Calculated properties

compound  symmetry  system  functional  remark  ΔEf [eV atom⁻¹]  experiment
orthorhombic barium silver indium telluride Ba2AgInTe5  Cmc21, No. 36  -  r²SCAN+rVV10  -  -1.04  -
tetragonal Ti-Mn-Au-Zn compound TiMnAu4Zn2  P4/mmm, No. 123  -  PET-OMat-S (machine-learned potential)  -  -0.26  -
monoclinic tungsten(IV) oxide  -  -  MS2  -  -1.90  formation enthalpy -589.6 kJ/mol (298 K, Kubaschewski thermochemical tables)
beta-trimagnesium diarsenide  -  -  r²SCAN  -  -0.76  Mg3As2 (phase not stated): formation enthalpy -88.8 kcal/mol (298 K)
cubic Ti-Ir-Cu-Al compound TiIrCuAl  F-43m, No. 216  -  r²SCAN  -  -0.72  -
orthorhombic SrAl2SiO3N2  P212121, No. 19  -  r²SCAN  -  -2.38  -
orthorhombic thallous fluoride  Cmcm, No. 63  -  OFR2  doubtful: it includes the strain energy of another functional's geometry  -1.69  TlF (Pbcm): formation enthalpy -325 kJ/mol, or -1.68 eV/atom (298 K)
monoclinic mercury vanadium chloride HgV2Cl4  C2/m, No. 12  -  r²SCAN+U+rVV10  -  -1.31  -
orthorhombic CuTlSSe  I212121, No. 24  -  GGA-PBEsol  -  -0.23  -
monoclinic AuTeI  P21/c, No. 14  -  r²SCAN+rVV10, corrected for spin-orbit coupling  -  -0.12  -
Cu4In3Sb  Cmmm  -  PET-OMat-S (machine-learned potential)  -  0.20  -
orthorhombic Sc-Ni-Cu compound Sc2Ni2Cu  Immm, No. 71  -  r²SCAN  -  -0.41  -
orthorhombic lanthanum indium silicide LaInSi  Pmmm, No. 47  -  OFR2  doubtful: it includes the strain energy of another functional's geometry  -0.59  -
trigonal Fr3HCl2  P-3m1, No. 164  -  r²SCAN+SOC  -  -1.51  -
monoclinic Ag-Cu compound AgCu7  P2/m, No. 10  -  PET-OMat-S (machine-learned potential)  -  0.06  -
cubic copper sulfide Cu9S8  Fm-3m, No. 225  -  r²SCAN  -  -0.22  -
BaAu2GeS4  I222  -  r²SCAN+rVV10  -  -0.86  -
monoclinic yttrium gold fluoride Y2Au5F21  P2/c, No. 13  -  r²SCAN  -  -2.12  -
hexagonal ordered Hf0.5Zr0.5As0.5P0.5  P-6m2, No. 187  -  GGA-PBEsol  -  -1.35  -
Sr2ScInTe4  P2/m  -  PET-OMat-S (machine-learned potential)  -  -1.22  -
CsGdS2  P63/mmc  -  GGA-PBEsol  -  -1.89  -
monoclinic thallium indium fluoride TlInF3  C2/m, No. 12  -  DFT-LDA  doubtful: it includes the strain energy of another functional's geometry  -2.22  -
cubic lead rhenium oxide PbRe4O12  Im-3m, No. 229  -  r²SCAN  -  -1.67  -
orthorhombic yttrium cobalt germanide YCoGe3  Cmmm, No. 65  -  r²SCAN  -  -0.50  -
Nb3N  P6322  -  r²SCAN  -  -0.73  -
PbLa2Br2  P-3m1  -  HSEsol  -  -1.58  -
trigonal HfNbS3Te  P3m1, No. 156  -  RPA@r²SCAN  -  -1.20  -
FeBe3  Pm-3m  no spin  r²SCAN  -  -0.01  -
monoclinic silver nickel lead oxide Ag2NiPbO4  P2/m, No. 10  -  DFT-LDA  not the ground state; doubtful: it includes the strain energy of another functional's geometry  -0.78  -
rhombohedral Pt-Cu compound Pt5Cu3  R-3m, No. 166  -  BEEF-vdW  -  -0.14  -
Sr7Sn23Sb2O32  P1  no spin  HSE  -  -1.57  -
trigonal indium telluride In2Te  P-3m1, No. 164  -  HSE06+D3  -  -0.21  In2Te (phase not stated): formation enthalpy -19 kcal/mol (298 K)